{"formula": "LaMn2O5", "sg": "Pbam", "case": "at 300 K", "xc": "r²SCAN+U", "κL [W m-1 K-1]": 11, "monoisotopic lattice thermal conductivity [W m-1 K-1]": 11, "κ_lat (grain size 100 nm) [W m-1 K-1]": 5.8, "lattice thermal diffusivity [mm²/s]": 4.3, "isochoric heat capacity Cv [MJ/(m³ K)]": 2.61, "heat-capacity-weighted relative anharmonic linewidth (% of phonon frequency)": 1.0}
{"formula": "Ti2Pt2InSb", "sg": "I-42d, no. 122", "case": "temperature: 600 K", "xc": "r2SCAN", "κL,a [W m-1 K-1]": 6.6, "b-axis lattice thermal conductivity [W m-1 K-1]": 6.6, "LTC along the c-axis [W m-1 K-1]": 6.3}
{"formula": "Ca3IrO6", "sg": "P21/c", "case": "at 600 K", "xc": "r2SCAN", "κL,a [W m-1 K-1]": 1.6, "b-axis lattice thermal conductivity [W m-1 K-1]": 1.9, "LTC along the c-axis [W m-1 K-1]": 1.8}
{"formula": "Fe2TaTe3", "sg": "P21/m", "case": "at 300 K", "xc": "r²SCAN+rVV10", "remark": "metallic, and in good metals electrons carry most of the heat; the lattice part leaves out scattering by electrons, so may be too high", "κL [W m-1 K-1]": 2.8, "monoisotopic lattice thermal conductivity [W m-1 K-1]": 2.8, "κ_lat (grain size 100 nm) [W m-1 K-1]": 1.8, "lattice thermal diffusivity [mm²/s]": 1.7, "isochoric heat capacity Cv [MJ/(m³ K)]": 1.66, "heat-capacity-weighted relative anharmonic linewidth (% of phonon frequency)": 1.9}
{"formula": "BiScIn2O6", "sg": "R3, no. 146", "case": "temperature: 300 K", "xc": "r2SCAN", "κL,a [W m-1 K-1]": 4.4, "b-axis lattice thermal conductivity [W m-1 K-1]": 4.4, "LTC along the c-axis [W m-1 K-1]": 4.1}
{"formula": "Cu4CdZnSn2S8", "sg": "P-42m", "case": "at 300 K", "xc": "r2SCAN", "κL [W m-1 K-1]": 6.8, "monoisotopic lattice thermal conductivity [W m-1 K-1]": 6.9, "κ_lat (grain size 100 nm) [W m-1 K-1]": 2.9, "lattice thermal diffusivity [mm²/s]": 3.7, "isochoric heat capacity Cv [MJ/(m³ K)]": 1.85, "heat-capacity-weighted relative anharmonic linewidth (% of phonon frequency)": 2.0}
{"formula": "Mg3N2", "sg": "R-3c", "case": "at 600 K", "xc": "r2SCAN", "κL,a [W m-1 K-1]": 7.5, "b-axis lattice thermal conductivity [W m-1 K-1]": 7.5, "LTC along the c-axis [W m-1 K-1]": 8.3}
{"formula": "ScPSe2S2", "sg": "P-1, no. 2", "case": "temperature: 300 K", "xc": "r²SCAN+rVV10", "κL [W m-1 K-1]": 2.1, "monoisotopic lattice thermal conductivity [W m-1 K-1]": 2.1, "κ_lat (grain size 100 nm) [W m-1 K-1]": 1.5, "lattice thermal diffusivity [mm²/s]": 1.4, "isochoric heat capacity Cv [MJ/(m³ K)]": 1.52, "heat-capacity-weighted relative anharmonic linewidth (% of phonon frequency)": 2.2}
{"formula": "PbIn2S4", "sg": "Pnma, no. 62", "case": "temperature: 300 K", "xc": "r2SCAN", "κL [W m-1 K-1]": 0.79, "monoisotopic lattice thermal conductivity [W m-1 K-1]": 0.80, "κ_lat (grain size 100 nm) [W m-1 K-1]": 0.73, "lattice thermal diffusivity [mm²/s]": 0.46, "isochoric heat capacity Cv [MJ/(m³ K)]": 1.72, "heat-capacity-weighted relative anharmonic linewidth (% of phonon frequency)": 5.8}
{"formula": "ordered ZrSe0.5S1.5", "sg": "Pmn21, no. 31", "case": "temperature: 300 K", "xc": "r²SCAN+rVV10", "κL,a [W m-1 K-1]": 11, "b-axis lattice thermal conductivity [W m-1 K-1]": 9.6, "LTC along the c-axis [W m-1 K-1]": 2.1}
{"formula": "Sc3O2F5", "sg": "Pnma, no. 62", "case": "temperature: 600 K", "xc": "r2SCAN", "κL,a [W m-1 K-1]": 3.5, "b-axis lattice thermal conductivity [W m-1 K-1]": 2.1, "LTC along the c-axis [W m-1 K-1]": 2.6}
{"formula": "MgAl2TeS6", "sg": "C2/c", "case": "at 300 K", "xc": "r2SCAN", "κL [W m-1 K-1]": 2.9, "monoisotopic lattice thermal conductivity [W m-1 K-1]": 2.9, "κ_lat (grain size 100 nm) [W m-1 K-1]": 1.9, "lattice thermal diffusivity [mm²/s]": 1.7, "isochoric heat capacity Cv [MJ/(m³ K)]": 1.68, "heat-capacity-weighted relative anharmonic linewidth (% of phonon frequency)": 1.9}
{"formula": "Aurivillius-phase SrBi2Ta2O9", "sg": "Cmc21", "case": "at 300 K", "xc": "r2SCAN", "κL,a [W m-1 K-1]": 0.88, "b-axis lattice thermal conductivity [W m-1 K-1]": 2.1, "LTC along the c-axis [W m-1 K-1]": 2.1}
{"formula": "r-BN", "sg": "R3m", "case": "at 300 K", "xc": "r²SCAN+rVV10", "κL,a [W m-1 K-1]": 320, "b-axis lattice thermal conductivity [W m-1 K-1]": 320, "LTC along the c-axis [W m-1 K-1]": 9.3, "experiment": "BN (P63/mmc): thermal conductivity = 390 W/(m K) (polycrystal, in the basal plane, 295 K, steady state); BN (hexagonal (α-BN), P63/mmc): thermal conductivity = 2.9 W/(m K) (along c)"}
{"formula": "MgSb2S4", "sg": "C2/m, no. 12", "case": "temperature: 300 K", "xc": "r²SCAN+rVV10", "κL [W m-1 K-1]": 3.2, "monoisotopic lattice thermal conductivity [W m-1 K-1]": 3.2, "κ_lat (grain size 100 nm) [W m-1 K-1]": 2.4, "lattice thermal diffusivity [mm²/s]": 2.2, "isochoric heat capacity Cv [MJ/(m³ K)]": 1.47, "heat-capacity-weighted relative anharmonic linewidth (% of phonon frequency)": 2.6}
{"formula": "MnInO3", "sg": "P63cm", "case": "at 300 K", "xc": "r²SCAN+U", "κL,a [W m-1 K-1]": 4.9, "b-axis lattice thermal conductivity [W m-1 K-1]": 4.9, "LTC along the c-axis [W m-1 K-1]": 7.6}
{"formula": "DyMoB4", "sg": "Pbam, no. 55", "case": "temperature: 300 K", "xc": "r2SCAN", "κL,a [W m-1 K-1]": 30, "b-axis lattice thermal conductivity [W m-1 K-1]": 28, "LTC along the c-axis [W m-1 K-1]": 36}
{"formula": "MgSc2SnO6", "sg": "R3", "case": "at 600 K", "xc": "r2SCAN", "κL [W m-1 K-1]": 5.1, "monoisotopic lattice thermal conductivity [W m-1 K-1]": 5.1, "κ_lat (grain size 100 nm) [W m-1 K-1]": 3.6, "lattice thermal diffusivity [mm²/s]": 1.5, "isochoric heat capacity Cv [MJ/(m³ K)]": 3.34, "heat-capacity-weighted relative anharmonic linewidth (% of phonon frequency)": 3.2}
{"formula": "monoclinic nickel diphosphide", "sg": "C2/c, no. 15", "case": "temperature: 300 K", "xc": "r2SCAN", "κL [W m-1 K-1]": 45, "monoisotopic lattice thermal conductivity [W m-1 K-1]": 47, "κ_lat (grain size 100 nm) [W m-1 K-1]": 20, "lattice thermal diffusivity [mm²/s]": 19, "isochoric heat capacity Cv [MJ/(m³ K)]": 2.33, "heat-capacity-weighted relative anharmonic linewidth (% of phonon frequency)": 0.33}
{"formula": "vanadium dioxyfluoride (VO2F)", "sg": "Cc, no. 9", "case": "temperature: 600 K", "xc": "r2SCAN", "κL [W m-1 K-1]": 2.9, "monoisotopic lattice thermal conductivity [W m-1 K-1]": 2.9, "κ_lat (grain size 100 nm) [W m-1 K-1]": 2.7, "lattice thermal diffusivity [mm²/s]": 0.93, "isochoric heat capacity Cv [MJ/(m³ K)]": 3.09, "heat-capacity-weighted relative anharmonic linewidth (% of phonon frequency)": 6.8}
{"formula": "Fe2O3", "sg": "Pna21", "case": "at 600 K", "xc": "r²SCAN+U", "κL [W m-1 K-1]": 2.3, "monoisotopic lattice thermal conductivity [W m-1 K-1]": 2.3, "κ_lat (grain size 100 nm) [W m-1 K-1]": 2.1, "lattice thermal diffusivity [mm²/s]": 0.64, "isochoric heat capacity Cv [MJ/(m³ K)]": 3.60, "heat-capacity-weighted relative anharmonic linewidth (% of phonon frequency)": 5.8}
{"formula": "Ca3LaP3", "sg": "P213", "case": "at 600 K", "xc": "r2SCAN", "κL [W m-1 K-1]": 1.2, "monoisotopic lattice thermal conductivity [W m-1 K-1]": 1.2, "κ_lat (grain size 100 nm) [W m-1 K-1]": 1.1, "lattice thermal diffusivity [mm²/s]": 0.71, "isochoric heat capacity Cv [MJ/(m³ K)]": 1.65, "heat-capacity-weighted relative anharmonic linewidth (% of phonon frequency)": 3.7}
{"formula": "BaMo2(P2O7)2", "sg": "C2/c, no. 15", "case": "temperature: 300 K", "xc": "r²SCAN+U", "κL [W m-1 K-1]": 1.4, "monoisotopic lattice thermal conductivity [W m-1 K-1]": 1.4, "κ_lat (grain size 100 nm) [W m-1 K-1]": 1.3, "lattice thermal diffusivity [mm²/s]": 0.69, "isochoric heat capacity Cv [MJ/(m³ K)]": 2.03, "heat-capacity-weighted relative anharmonic linewidth (% of phonon frequency)": 2.7}
{"formula": "La2GeS5", "sg": "P21/c, no. 14", "case": "temperature: 300 K", "xc": "r2SCAN", "κL,a [W m-1 K-1]": 1.5, "b-axis lattice thermal conductivity [W m-1 K-1]": 1.7, "LTC along the c-axis [W m-1 K-1]": 1.7}
{"formula": "Ag2Mg2TeO6", "sg": "C2/m, no. 12", "case": "temperature: 600 K", "xc": "r2SCAN", "κL [W m-1 K-1]": 5.4, "monoisotopic lattice thermal conductivity [W m-1 K-1]": 5.4, "κ_lat (grain size 100 nm) [W m-1 K-1]": 3.7, "lattice thermal diffusivity [mm²/s]": 1.9, "isochoric heat capacity Cv [MJ/(m³ K)]": 2.78, "heat-capacity-weighted relative anharmonic linewidth (% of phonon frequency)": 5.5}
{"formula": "brownmillerite Ca2MnGaO5", "sg": "Pnma, no. 62", "case": "temperature: 600 K", "xc": "r²SCAN+U", "κL [W m-1 K-1]": 2.4, "monoisotopic lattice thermal conductivity [W m-1 K-1]": 2.4, "κ_lat (grain size 100 nm) [W m-1 K-1]": 2.2, "lattice thermal diffusivity [mm²/s]": 0.74, "isochoric heat capacity Cv [MJ/(m³ K)]": 3.17, "heat-capacity-weighted relative anharmonic linewidth (% of phonon frequency)": 6.4}
{"formula": "InGa2Sb3", "sg": "Cc", "case": "at 600 K", "xc": "r²SCAN+rVV10", "κL [W m-1 K-1]": 5.8, "monoisotopic lattice thermal conductivity [W m-1 K-1]": 5.9, "κ_lat (grain size 100 nm) [W m-1 K-1]": 2.8, "lattice thermal diffusivity [mm²/s]": 4.3, "isochoric heat capacity Cv [MJ/(m³ K)]": 1.35, "heat-capacity-weighted relative anharmonic linewidth (% of phonon frequency)": 1.6}
{"formula": "Sr2Cu(PO4)2", "sg": "C2/m, no. 12", "case": "temperature: 600 K", "xc": "r2SCAN", "κL [W m-1 K-1]": 1.7, "monoisotopic lattice thermal conductivity [W m-1 K-1]": 1.7, "κ_lat (grain size 100 nm) [W m-1 K-1]": 1.5, "lattice thermal diffusivity [mm²/s]": 0.66, "isochoric heat capacity Cv [MJ/(m³ K)]": 2.57, "heat-capacity-weighted relative anharmonic linewidth (% of phonon frequency)": 5.5}
{"formula": "Ba3Sc2O5Se", "sg": "P4/mmm, no. 123", "case": "temperature: 300 K", "xc": "r2SCAN", "κL [W m-1 K-1]": 3.6, "monoisotopic lattice thermal conductivity [W m-1 K-1]": 3.6, "κ_lat (grain size 100 nm) [W m-1 K-1]": 2.8, "lattice thermal diffusivity [mm²/s]": 1.8, "isochoric heat capacity Cv [MJ/(m³ K)]": 1.96, "heat-capacity-weighted relative anharmonic linewidth (% of phonon frequency)": 2.2}
{"formula": "Al4As2O9", "sg": "Pbam, no. 55", "case": "temperature: 300 K", "xc": "r2SCAN", "κL,a [W m-1 K-1]": 14, "b-axis lattice thermal conductivity [W m-1 K-1]": 16, "LTC along the c-axis [W m-1 K-1]": 22}
{"formula": "Sr4OI6", "sg": "P63mc, no. 186", "case": "temperature: 300 K", "xc": "r²SCAN+rVV10", "κL [W m-1 K-1]": 0.60, "monoisotopic lattice thermal conductivity [W m-1 K-1]": 0.60, "κ_lat (grain size 100 nm) [W m-1 K-1]": 0.50, "lattice thermal diffusivity [mm²/s]": 0.52, "isochoric heat capacity Cv [MJ/(m³ K)]": 1.15, "heat-capacity-weighted relative anharmonic linewidth (% of phonon frequency)": 3.4}
{"formula": "YBiO3", "sg": "R3c", "case": "at 300 K", "xc": "r2SCAN", "κL [W m-1 K-1]": 3.4, "monoisotopic lattice thermal conductivity [W m-1 K-1]": 3.4, "κ_lat (grain size 100 nm) [W m-1 K-1]": 2.4, "lattice thermal diffusivity [mm²/s]": 1.5, "isochoric heat capacity Cv [MJ/(m³ K)]": 2.20, "heat-capacity-weighted relative anharmonic linewidth (% of phonon frequency)": 4.1}